Ga3PdNa3O8 (No. 166) by HSE06 -> theoretical minimum vertical gap between the valence and conduction bands 3.99 eV, theoretical electronic band gap Eg with SOC included 3.51 eV
Ta(110) on Zn2V2O7(110) by r2SCAN+rVV10 -> shortest nearest-neighbor distance across the interface 2.01 Å, potential step due to the interface dipole -0.0465 eV
ReThBr (No. 164) by HSE06 -> theoretical energy band gap 0.00 eV
ordered Cd0.5Zn0.5Ga3 (No. 123) by r²SCAN -> electronic DOS in a window of about ±0.2 eV centered on the Fermi energy 0.336 states/eV per atom
ZnIrSr6 (No. 12) by r2SCAN+rVV10 (remark: metallic, and in good metals electrons carry most of the heat) -> bulk modulus divided by modulus of rigidity 1.79, longitudinal speed of sound 2.72 km/s, speed of sound (transverse waves) 1.54 km/s, average sound velocity 1.71 km/s, ΘD 144 K, κ_min 0.26 W m-1 K-1
Ba2Pd6GaAs (R-3m) by MS-B86bl -> electronic DOS in a window of about ±0.2 eV centered on the Fermi energy 0.320 states/eV per atom
PdIrMo2 (No. 25) by r²SCAN -> imaginary part of the interband dielectric function at 3 eV 28, imaginary part of the interband dielectric function at 5 eV 11
NpAg2Ba2S5 (No. 12) by r2SCAN+rVV10 -> width of the fully spin-polarized energy window below the VBM 0.10 eV, opposite-spin conduction band edge above the CBM 0.76 eV
Ba2SnPbO6 (Fm-3m) by sX-LDA -> atomic volume 14.1 Å3/atom
ordered Mg0.4Zn0.6Se0.2S0.8 (No. 119), substitutional Co impurity at the Mg site (Co(Mg)) by r2SCAN with HSE06 band edges (remark: further charges may be stable) -> full width at half maximum of the emission band at 300 K for hole capture at charge -1 0.31 eV
AlAu2Ca2, thin (100)-oriented layer, thickness: approx. 15 Å, indexing: ordered cell, substitution: Cu for outermost Au by PBEsol -> E_vac − EF 2.73 eV
In3Sc2 (No. 83) by r²SCAN (remark: the magnetic order is undecided) -> net spin moment 0.07 μ_B/atom
ordered Ba0.5Sr0.5PdRh2In4 (No. 10) by PET-OMat-S (machine-learned potential) -> lowest Γ-point phonon frequency excluding acoustic modes (imaginary reported as negative) 53.07 cm-1
Cd5Cu (Cmmm), at 2 GPa by r²SCAN -> theoretical energy band gap 0.00 eV
VS2 (No. 12) by r2SCAN+rVV10 -> V magnetic moment 1.03 μ_B
ZrMg6Sc2 (No. 191) by r²SCAN -> average Sc Bader charge -0.42 e, average Zr Bader charge -3.06 e
HgAg2SiSe4 (No. 121) by r2SCAN + SOC (remark: The undoped crystal's own electrons and holes change the coefficient by 10 μV/K or more up to 10¹⁹ per cm³ at 600 K and up to 10²⁰ at 900 K, and the second set's often at heavier doping and lower temperature too. Those values, of which some even have their sign reversed, hang on the gap, and on giving electrons and holes the same relaxation time. r2SCAN usually makes a gap too narrow. HSE06 gives these bands a gap of 0.94 eV) -> Seebeck coefficient S of the undoped material at 300 K -422 μV/K, Seebeck coefficient S of the undoped material at 600 K -200 μV/K, Seebeck coefficient S of the undoped material at 900 K -141 μV/K
trigonal Se (No. 152), p-type transport by r2SCAN + SOC (remark: The undoped crystal's own electrons and holes change the coefficient by 10 μV/K or more up to 10¹⁸ per cm³ at 900 K, and the second set's often at heavier doping and lower temperature too. Those values hang on the gap, and on giving electrons and holes the same relaxation time. r2SCAN usually makes a gap too narrow. HSE06 gives these bands a gap of 1.54 eV) -> Seebeck coefficient at 900 K and a carrier concentration of 1e+18 cm⁻³ 648 μV/K, Seebeck coefficient at 900 K and a carrier concentration of 1e+19 cm⁻³ 527 μV/K, Seebeck coefficient at 900 K and a carrier concentration of 1e+20 cm⁻³ 329 μV/K, Seebeck coefficient at 900 K and a carrier concentration of 1e+21 cm⁻³ 134 μV/K
Ta2Y3N5O2 (No. 139), P = 5 GPa by PET-OMAD-S (machine-learned potential) -> atomic volume 12.8 Å3/atom
BaCo2As2O8 (No. 148) by HSE06 -> ε∞ 3.32, optical refractive index 1.82, Δn 0.051, sub-bandgap reflectance 0.085, electronic polarisability 17.8 Å³ per formula unit
As2Se3 (No. 2) by r2SCAN+rVV10 -> hole effective mass mh* at 2° to the [101] axis 0.56 mₑ, hole mass 12° off the (010) normal 1.1 mₑ, effective mass of holes at 21° to the a-axis 2.8 mₑ
ordered Cd0.5Zn0.5Te0.25Se0.75 (No. 5), p-type transport by HSE06 + SOC -> maximum PF/τ at 300 K 6.2 ×10¹⁰ W/(m K² s), maximum PF/τ at 600 K 19 ×10¹⁰ W/(m K² s), maximum PF/τ at 900 K 37 ×10¹⁰ W/(m K² s)
WYO4 (No. 65) by r2SCAN+U (remark: One compound that might be among its lowest competing phases, W8O21 (from the Materials Project, space group Pbam, with 116 atoms in its primitive cell), went uncalculated, so the energy above the hull may be too low) -> energy above hull (E_hull) 74 meV atom⁻¹
Sn3As4 (P-43m) by PBEsol -> lowest Γ-point phonon frequency excluding acoustic modes (imaginary reported as negative) 56.50 cm-1
BaAlBO3F2 (No. 190), substitutional Eu impurity at the Ba site (Eu(Ba)) by r2SCAN with HSE06 band edges -> number of unpaired electrons in the +1 charge state 6, number of unpaired electrons in the 0 charge state 7
Ga4GeSb2Se (No. 121) by HSE06 -> theoretical minimum vertical gap between the valence and conduction bands 0.72 eV, theoretical electronic band gap Eg with SOC included 0.52 eV, theoretical direct gap Eg,dir with spin-orbit coupling included 0.52 eV
Au2AgPt3Mg6Ba3 (No. 42) by PBEsol -> atomic volume 23.4 Å3/atom
HfSnO4 (P2/c), temperature: 300, mass of: O, mass: 64.0 by Boltzmann equation in r2SCAN, with O's mass set to 64 -> share of κ_lat due to interband phonon tunnelling at 300 K (r2SCAN, Boltzmann equation, mass substitution on one element) 3.61 %, r2SCAN BTE 4ph share of heat-carrying phonon scattering at T = 300 K with mass substitution on one element 3.3 %, mean free path Λ50 at which the normalized cumulative κ_lat reaches 0.5 (r²SCAN BTE, one element's mass modified, T = 300 K) 35.4 nm, a-axis lattice thermal conductivity κ_lat at 300 K with mass substitution on one element (r2SCAN, phonon BTE) 9.43 W m-1 K-1, κl,b (300 K, BTE, r2SCAN, mass substitution on one element) 8.48 W m-1 K-1, κL along c at 300 K (r2SCAN BTE, mass of one atomic species changed) 10.29 W m-1 K-1
CaN2Cl2 (No. 12) by r2SCAN+rVV10 -> in-plane electron mass 1.5 mₑ, density of states effective mass for electrons 3.6 mₑ, 300 K effective density of conduction-band states NC 1.7e+20 cm^-3, energy difference between the first and second conduction bands 0.20 eV, hole effective mass 6.7 mₑ, in-plane effective mass of holes 4.8 mₑ
C10H15N3OS (No. 2) by r2SCAN+rVV10 -> number of electrons in occupied 2p states per C atom 2.7, band center ε_2p − E_VBM of occupied C states -5.14 eV, number of electrons in occupied 1s states per H atom 0.6, band center ε_1s − E_VBM of occupied H states -5.19 eV, number of electrons in occupied 2p states per O atom 4.7, band center ε_2p − E_VBM of occupied O states -3.06 eV
Cu3Mo2O10H2 (No. 14) by r2SCAN+U -> electric field gradient Vzz at Mo 3.90 ×10²¹ V/m², η of the EFG at Mo 0.75, magnitude of the Mo quadrupole coupling constant 2.07 MHz, highest NQR transition frequency for Mo 0.571 MHz, electric field gradient Vzz at H 3.71 ×10²¹ V/m², η of the EFG at H 0.01
TiPdCuGa (F-43m) by r²SCAN -> λ_dip (reflectance) 500 nm, minimum reflectance of the dip 39 %